formula; symmetry; functional; remark; formation energy [eV/atom]; experiment
monoclinic ZnSnSbAs; No. 9; r2SCAN+rVV10; -; -0.15; -
orthorhombic NaNiPaSe3; No. 63; r2SCAN; -; -1.29; -
LaLu5Bi2O6; Cm; MACE-MPA-0 (machine-learned potential); doubtful: it relaxed to a cell whose proportions differ from the given one's by over 8%; -2.90; -
La2Pt2IBr; C2/m; LDA; doubtful: it includes the strain energy of another functional's geometry; -1.49; -
ScOs2; Fd-3m; r2SCAN; -; -0.36; -
tetragonal Sr2GeO4; No. 139; LAK; doubtful: it includes the strain energy of another functional's geometry; -2.72; -
cubic TiFe; No. 221; revTPSS; -; -0.43; formation enthalpy = -45 kJ/mol (298 K, solution calorimetry in liquid Al)
rhombohedral MgLaPd2; No. 166; r2SCAN-L; -; -0.75; -
Sr3SiO; Imma; LDA; -; -1.52; -
trigonal P2Se; No. 164; OFR2; doubtful: it includes the strain energy of another functional's geometry; 0.07; -
tetragonal Ni12Ga3Ge; No. 123; r2SCAN; -; -0.27; -
hexagonal RbCuSe; No. 187; HSE06; -; -0.81; -
cubic BeO; No. 216; PBEsol; -; -2.84; BeO (wurtzite, P63mc): formation enthalpy = -609.6 kJ/mol (298 K)
orthorhombic K2PdPtO4; No. 38; r2SCAN; -; -1.03; -
orthorhombic Y2Co2In; No. 65; r2SCAN; -; -0.34; -
tetragonal Sc5ZrAu4; No. 123; mBEEF; doubtful: it includes the strain energy of another functional's geometry; -0.79; -
monoclinic NaScP2O7; No. 5; PBEsol; -; -2.71; -
tetragonal VMn2Al3; No. 99; r2SCAN; -; -0.27; -
tetragonal Nb4CuSn; No. 97; HSE06; -; 0.05; -
tetragonal CeZnSbN; No. 129; r2SCAN; -; -1.01; -
Ca8Bi5Sb; I-4; r2SCAN+rVV10; -; -1.06; -
rhombohedral LaAcCu2O6; No. 155; r2SCAN+U; -; -2.27; -
monoclinic Rb2Sr2US6; No. 12; r2SCAN+rVV10; -; -1.83; -
orthorhombic HoRuB2; No. 62; r2SCAN; -; -0.69; -